We ran HSE06 on Cu<sub>3</sub>TeS<sub>3</sub>Cl in R3m and found that its magnetic moment per atom is 0.0 μB per atom.

We ran r2SCAN+rVV10 on TlMn2CrO6 in P-1 and found that its magnetic moment per atom is 0.0 μB per atom.

When SiHBr in C2/m is calculated with r2SCAN+D4, the magnetic moment per atom is 0.0 μB per atom.

When Ca<sub>3</sub>WO<sub>6</sub> (tricalcium tungstate) in P-31c is calculated with r2SCAN+U, the magnetic moment per atom is 0.0 μB per atom.

When BaB<sub>2</sub>Se<sub>4</sub> in Cccm is calculated with r2SCAN+rVV10, the magnetic moment per atom is 0.0 μB per atom.

When CoFe<sub>3</sub>B<sub>4</sub> in Pm (-3.6% (010) biaxial strain, out-of-plane dimension fixed) is calculated with PBE, the magnetic moment per atom is 0.4 μB per atom.

We ran r2SCAN+rVV10 on RbNbB<sub>2</sub>O<sub>6</sub> in Pmn2<sub>1</sub> and found that its magnetic moment per atom is 0.0 μB per atom.

We ran r2SCAN on Si7P6S2 in P2/m and found that its magnetic moment per atom is 0.0 μB per atom.

We ran r2SCAN+D4 on (AsCl<sub>4</sub>)(AsF<sub>6</sub>) in P4/n and found that its magnetic moment per atom is 0.0 μB per atom.

When Cs3CoBr5 in I4/mcm (spins ferromagnetic) is calculated with PBE, the magnetic moment per atom is 0.3 μB per atom.

When OsHg in P4/mmm is calculated with r2SCAN, the magnetic moment per atom is 0.9 μB per atom.

When Sr<sub>5</sub>Hg<sub>7</sub>Ti<sub>12</sub>O<sub>36</sub> in Imm2 is calculated with r2SCAN, the magnetic moment per atom is 0.0 μB per atom.

When Mn<sub>2</sub>ClF<sub>3</sub> in Imm2 is calculated with r2SCAN+U, the magnetic moment per atom is 0.0 μB per atom.

We ran PBEsol on D022 VPt<sub>3</sub> and found that its magnetic moment per atom is 0.1 μB per atom. In the lab, it shows a saturation moment per atom of 0.025 μB (4.2 K, high-field magnetization to 150 kOe).

When Ag<sub>2</sub>PbSnTe<sub>3</sub> in Pnma is calculated with r2SCAN+rVV10, the magnetic moment per atom is 0.0 μB per atom.

We ran r2SCAN+rVV10 on Cs<sub>2</sub>Sr<sub>2</sub>BiAs in P4mm and found that its magnetic moment per atom is 0.0 μB per atom.